NaO5SiTa [C2/c, no. 15] by HSE06+D3 -> theoretical band gap 5.57 eV
F40LiNi7TiY7 [P1, no. 1] by HSE06 -> theoretical band gap 4.02 eV
K2SrMgP2 [P-4m2], on the lattice of K2CaMgP2 by LDA -> theoretical band gap 1.23 eV
H2O8Se2Zn [P21/c, no. 14] by HSE06 -> theoretical band gap 5.17 eV
Ag4Au4Cu2Mn [Cm, no. 8] by vdW-DF2 -> theoretical band gap 0.00 eV
BaOTeZn [P63mc, no. 186] by HSE06 -> theoretical band gap 3.05 eV
pyrite-type P2Si by r2SCAN+D3 -> theoretical band gap 0.00 eV; vs measured: P2Si (Pnma): optical gap = 2.06 eV (5.5 K, A-exciton photoluminescence)
CaK2O6Te2 [R-3m, no. 166] by HSE06 -> theoretical band gap 4.89 eV
NiS6Ta2 [C2/m, no. 12] by HSE06 -> theoretical band gap 0.24 eV
BaCr0.5Co0.5P2O7 [P-1, no. 2], substitutionally disordered alloy by HSE06 -> theoretical band gap 3.44 eV
Ag5WZn4 [P4/mmm, no. 123] by HSEsol -> theoretical band gap 0.00 eV
RaAg2SiS4 [I222] by HSE06 -> theoretical band gap 2.03 eV
C9H5N [P-1, no. 2] by PBEsol+D3 -> theoretical band gap 2.42 eV
B2BaF10Sr [Imm2, no. 44] by PBEsol -> theoretical band gap 7.02 eV
Cs2S4Te [C2/m, no. 12] by r2SCAN+rVV10 -> theoretical band gap 1.62 eV
CrO6V2 [P-1, no. 2] by HSE06 -> theoretical band gap 2.76 eV
CdCoCsH6 [P312, no. 149], under 3 GPa by DD-RSH-CAM -> theoretical band gap 4.62 eV
chalcopyrite GeN2Zn, -1% biaxial strain parallel to (001) by HSE06 -> theoretical band gap 3.10 eV; vs measured: unstrained GeN2Zn (Pna21): band gap = 3.2 eV (powder, diffuse reflectance at room temperature)
NiCO3 [R-3c], +2% uniaxial strain along [1-100] by PBEsol (remark: not the ground state) -> theoretical band gap 0.79 eV
BaGaLiN2 [P21/c, no. 14] by TASK -> theoretical band gap 3.08 eV
Cu6La4MnS10 [P-1, no. 2] by r2SCANh -> theoretical band gap 2.44 eV
MoV6 [R-3, no. 148], +1.5% biaxial strain parallel to (0001) by HSE06 -> theoretical band gap 0.00 eV
BiCuSeO [P4/nmm] by HSE06 -> theoretical band gap 1.22 eV; vs measured: band gap = 0.8 eV (tetragonal ZrCuSiAs type, powder, 300 K, UV-Vis diffuse reflectance)
Cl6RuTl2 [I4/mmm, no. 139] by HSE06 -> theoretical band gap 1.48 eV